Experimental results

formula & method & volume of the conventional unit cell [Å³] \\
\hline
V4As3 (C2/m, Z = 4, diffraction) & experiment & 423 \\
CoBe12 (ThMn12 type, I4/mmm, 26 atoms per cell) & experiment & 222 \\
B (R-3m, hexagonal axes, 315 atoms per cell, diffraction) & experiment & 2480 \\
Rh7Pb3O15 (P63/mcm, Z = 4, 293 K, diffraction) & experiment & 1230 \\
C12H36Br2P4Tc (I-42m, Z = 2, 150 K, X-ray diffraction) & experiment & 1090 \\
HoCoGe (Pnma, 12 atoms per cell, polycrystal, 295 K, powder X-ray diffraction) & experiment & 210 \\
Be (α, P63/mmc, 2 atoms per cell) & experiment & 16 \\
IrO2 (C4 (rutile) type, P42/mnm, Z = 2) & experiment & 64 \\
Co2MnAl (Fm-3m, 16 atoms per cell, polycrystal, X-ray diffraction) & experiment & 190 \\
C8H12CrN2O2S2 (P-1, Z = 1, 121 K, diffraction) & experiment & 320 \\
Hf2TlC (MAX phase, P63/mmc, 8 atoms per cell) & experiment & 140 \\
KAlSi2O6 (tetragonal, I41/a, 160 atoms per cell, single crystal) & experiment & 2370 \\
Ga41V8 (R-3, 147 atoms per cell, single crystal, hexagonal axes, X-ray diffraction) & experiment & 2510 \\
Br (Cmce, 8 atoms per cell, 123 K, diffraction) & experiment & 261 \\
FeGa2O4 (inverse spinel, Fd-3m, Z = 8) & experiment & 584 \\
Ca3Zn3Te2O12 (cubic, Ia-3d, 160 atoms per cell) & experiment & 1990 \\
CaVSi4H8O15 (Pnma, 116 atoms per cell, diffraction) & experiment & 1280 \\
Al2Ru (Fddd, Z = 8, powder, X-ray Rietveld refinement) & experiment & 332 \\
YHg2 (P6/mmm, Z = 1, diffraction) & experiment & 70 \\
Mo2B (C16, I4/mcm, 12 atoms per cell) & experiment & 146 \\
MnRuAs (P-62m, 9 atoms per cell) & experiment & 133 \\
H5C2SN2O2 (Pna21, 96 atoms per cell, 143 K, diffraction) & experiment & 988 \\
CuNCS (β, 2H, P63mc, 8 atoms per cell, single crystal, X-ray diffraction) & experiment & 141 \\
SrHg (Pm-3m, Z = 1, diffraction) & experiment & 62 \\
TlS (TlS II (α-NaFeO2 type), R-3m, hexagonal axes, Z = 6, polycrystal, 298 K, metastable phase quenched from high pressure, X-ray diffraction) & experiment & 294 \\
Cs (bcc, Im-3m, 2 atoms per cell) & experiment & 221 \\
ZrCo2 (MgCu2 type, Fd-3m, 24 atoms per cell) & experiment & 334 \\
Fe3O4 (magnetite, inverse spinel, Fd-3m, 56 atoms per cell, Fe:O ratio 0.750) & experiment & 591 \\
YB6 (Pm-3m, Z = 1, single crystal, X-ray diffraction) & experiment & 69 \\
Sn2H3CPO3Cl2 (P-1, 24 atoms per cell, 293 K, diffraction) & experiment & 392 \\
MgCuP (Pnma, Z = 4, powder XRD) & experiment & 180 \\
Ag2GeS3 (Cmc21, 24 atoms per cell, powder XRD refinement) & experiment & 529 \\